DFT results

Within r2SCAN+rVV10, Zn-Hf-Si-O glass (cation ratio Zn:Hf:Si = 69:26:5) (remark: a learned potential made the glass) is found to have a glass-limit thermal conductivity at room temperature from Cahill's formula of 0.88 W/mK, a Cahill minimum lattice thermal conductivity κ_min at high temperature of 0.98 W/mK, a speed of sound (longitudinal) of 4.75 km/s and a shear wave velocity of 2.33 km/s. Within B3LYP, Nowotny chimney-ladder Mn15Si26 (remark: in its own antiferromagnetic order) is found to have a magnetic moment per atom of 0.00 Bohr magnetons per atom. RbZn2(BO3)Br2 in R32 was studied in r2SCAN meta-GGA, where its electron effective mass in the ab plane equals 0.46 m0 and its electron mass parallel to the c-axis equals 0.43 m0. Sr2NiTiO6 in Fm-3m was studied in HSE06 hybrid DFT, where its theoretical minimum direct band gap equals 1.62 eV and its theoretical E_gap with SO coupling equals 1.61 eV. the barium zirconium titanium oxide Ba2ZrTiO6 in #225 was studied in MACE-MPA-0 (machine-learned potential) (remark: doubtful: the cell and its end members may not have kept one structure), where its mixing energy relative to BaTiO3 and BaZrO3 in the R3m structure equals 4.323 meV/atom. Within r2SCAN meta-GGA, Hf6Zr3N in Cmc21 is found to have a nitrogen electric field gradient (V_zz) of -0.43 ×10²¹ V/m², an EFG asymmetry parameter η at the N site of 0.36, a modulus of the nitrogen nuclear quadrupole coupling e²Qq/h of 0.210 MHz and a maximum nitrogen nuclear quadrupole resonance (NQR) frequency of 0.177 MHz. CuAu-I-type IrMn was studied in r2SCAN meta-GGA (remark: without LO-TO splitting), where its maximum zone-center phonon frequency (no LO-TO splitting) equals 240 cm⁻¹. the tantalum tungsten vanadium carbide TaWV2C4 in #12 was studied in DFT-LDA (remark: doubtful: the average over energy may be far from the value at the Fermi level itself, and can even change the other way), where its D(E) averaged from about 0.2 eV below to about 0.2 eV above E_F equals 0.447 states/eV per atom. TiSiO4 in Cmmm (on the lattice of GeSiO4) was studied in GGA-PBEsol (remark: without LO-TO splitting), where its maximum zone-center phonon frequency (no LO-TO splitting) equals 921 cm⁻¹. Within r2SCAN meta-GGA, LaTiRh2Al in I-4m2 is found to have a density of states at the Fermi level of 0.88 per eV per atom. the Zr-Ti-Au compound Zr3Ti3Au2 in #25 was studied in r2SCAN meta-GGA (remark: metallic, and in good metals electrons carry most of the heat), where its Pugh ratio (K/G) equals 2.03, its P-wave velocity V_P equals 4.89 km/s, its transverse acoustic velocity equals 2.67 km/s, its Debye-averaged speed of sound equals 2.98 km/s, its θ_Debye equals 333 K and its κ_min equals 0.80 W/mK. Within r2SCAN+rVV10, C5H3Ag2N3O5 in P21/c is found to have a formation energy per atom of -0.25 eV/atom. Within HSE06@PBE, h-BN (-1.2% [1-100] uniaxial strain) is found to have a theoretical lowest direct band-gap energy E_dir of 4.886 eV. In the lab, BN (hexagonal (layered), P63/mmc) shows a smallest direct gap of 6.42 eV (film, 300 K, photocurrent excitation spectroscopy). NaHg2O2Br in P6222 was studied in r2SCAN meta-GGA, where its minimum Hg–O interatomic distance equals 2.02 Å, its minimum Na–O interatomic distance equals 2.35 Å and its minimum Hg–Br interatomic distance equals 3.24 Å. chalcopyrite ZnSiAs2 in #122 was studied in DFT-LDA, where its theoretical VBM–CBM gap equals 0.95 eV. Experiment gives it a band gap of 1.74 eV (experimental pseudodirect gap quoted from Landolt-Börnstein). Within r2SCAN+rVV10 with HSE06 band edges, Mo0.75W0.25Se2 on ZrNBr (remark: this method failed a lab check: barrier for holes) is found to have a VBO (ZrNBr relative to Mo0.75W0.25Se2) of -1.509 eV.